Q: What does r2SCAN give for ZnTa4B (P4/nbm)?
A: The formation energy from the elements is -0.25 eV atom⁻¹.

Q: What does r2SCAN give for ordered Ni$_7$Ga$_{0.5}$Al$_{0.5}$ (P4/mmm)?
A: The formation energy from the elements is -0.15 eV atom⁻¹.

Q: What does r2SCAN give for magnesium niobium molybdenum boride (MgNb$_2$MoB$_4$) (P3m1)?
A: The formation energy from the elements is -0.52 eV atom⁻¹.

Q: What does HSE06 give for SnMoS$_2$Se$_2$ (P-6m2) (remark: doubtful: it includes the strain energy of another functional's geometry)?
A: The formation energy from the elements is -0.37 eV atom⁻¹.

Task: estimate the r²SCANh result for ceria (CeO$_2$).
Answer: formation energy from the elements -3.73 eV atom⁻¹
Measurements on it find a formation enthalpy of -1088.7 kJ/mol, or -3.7612 eV/atom (298 K).

Task: estimate the r²SCAN+U+rVV10 result for potassium lead cobalt chloride (K$_2$PbCoCl$_6$) (P-1).
Answer: formation energy from the elements -1.60 eV atom⁻¹

Task: estimate the r2SCAN result for Ti$_4$Mo$_3$Zn intermetallic (Pmmm).
Answer: formation energy from the elements -0.11 eV atom⁻¹

Q: What does r2SCAN give for La2Zr2O7 (Fd-3m)?
A: The formation energy from the elements is -3.80 eV atom⁻¹.
In the lab, La2Zr2O7 (Fd-3m) shows a formation enthalpy of -4102 kJ/mol (powder, 298 K, high-temperature oxide melt drop solution calorimetry).

Task: estimate the r²SCAN+rVV10 result for Rb$_4$Zr$_6$BCl$_{18}$ (C2/m).
Answer: formation energy from the elements -2.20 eV atom⁻¹

Q: What does PBE give for samarium bismuth tungsten oxide (SmBiW$_2$O$_9$) (Pnma)?
A: The formation energy from the elements is -2.32 eV atom⁻¹.

Task: estimate the HSE06 result for LaFCl$_2$ (C2/c).
Answer: formation energy from the elements -3.21 eV atom⁻¹

Task: estimate the MS-PBEl result for Ba2IrC6 (Fm-3m).
Answer: formation energy from the elements 1.60 eV atom⁻¹

Task: estimate the r²SCAN+rVV10 result for rhodium iridium bromide (RhIrBr$_6$) (C2).
Answer: formation energy from the elements -0.47 eV atom⁻¹

Q: What does r²SCAN+rVV10 give for arsenic telluride (Cm)?
A: The formation energy from the elements is 0.04 eV atom⁻¹.
In the lab, As2Te3 (C2/m) shows a formation enthalpy of -37.656 kJ/mol (298.15 K).

Q: What does r2SCAN give for LaScAu (P4/nmm)?
A: The formation energy from the elements is -0.69 eV atom⁻¹.

Q: What does LDA give for Sc$_3$CoAg$_2$ intermetallic (P4/mmm) (remark: doubtful: it includes the strain energy of another functional's geometry)?
A: The formation energy from the elements is -0.35 eV atom⁻¹.

Task: estimate the r2SCAN result for Zr$_{11}$Co$_4$In$_9$ intermetallic (Cmmm).
Answer: formation energy from the elements -0.41 eV atom⁻¹

Q: What does HSE06 give for HfMoTiN3 (P-3m1)?
A: The formation energy from the elements is -1.19 eV atom⁻¹.

Task: estimate the r2SCAN result for Sr$_2$Ag$_3$In$_4$Al intermetallic (P-4m2).
Answer: formation energy from the elements -0.34 eV atom⁻¹

Task: estimate the r2SCAN result for AcNiSn intermetallic (Pnma).
Answer: formation energy from the elements -0.53 eV atom⁻¹

Q: What does r²SCAN+rVV10 give for AgSnSbSe$_3$ (P3m1)?
A: The formation energy from the elements is -0.28 eV atom⁻¹.

Q: What does r2SCAN give for hafnium tin tantalum oxide (Hf$_2$Sn$_4$Ta$_2$O$_{13}$) (P1)?
A: The formation energy from the elements is -2.61 eV atom⁻¹.

Task: estimate the r2SCAN result for TmMgGa (P-62m).
Answer: formation energy from the elements -0.55 eV atom⁻¹

Task: estimate the optB86b-vdW result for barium gold phosphide (Ba$_2$AuP) (Fm-3m) (remark: doubtful: it includes the strain energy of another functional's geometry).
Answer: formation energy from the elements -0.99 eV atom⁻¹

Q: What does PET-MAD-S 1.6 (machine-learned potential) give for La$_3$CSb (Pm-3m)?
A: The formation energy from the elements is -0.71 eV atom⁻¹.

Q: What does r2SCAN give for Mn3Te4 (C2/m)?
A: The formation energy from the elements is -0.47 eV atom⁻¹.

Q: What does r²SCAN+rVV10 give for ordered Hg$_{0.4}$Cd$_{0.4}$Zn$_{0.2}$Te (Cm)?
A: The formation energy from the elements is -0.37 eV atom⁻¹.

Task: estimate the r²SCAN+rVV10 result for AgTlRb2Cl6 (P21/c).
Answer: formation energy from the elements -1.50 eV atom⁻¹

Task: estimate the r2SCAN result for Ti$_3$Nb$_2$Mo$_3$ intermetallic (Immm).
Answer: formation energy from the elements -0.04 eV atom⁻¹

Q: What does r2SCAN give for Pd4AuSb (C2/m)?
A: The formation energy from the elements is -0.27 eV atom⁻¹.

Q: What does r²SCAN+rVV10 give for Rb$_6$H$_2$I$_3$Br (C2/m)?
A: The formation energy from the elements is -1.24 eV atom⁻¹.

Q: What does rSCAN give for CsAu2Br3 (Cmcm) (remark: doubtful: it includes the strain energy of another functional's geometry)?
A: The formation energy from the elements is -0.75 eV atom⁻¹.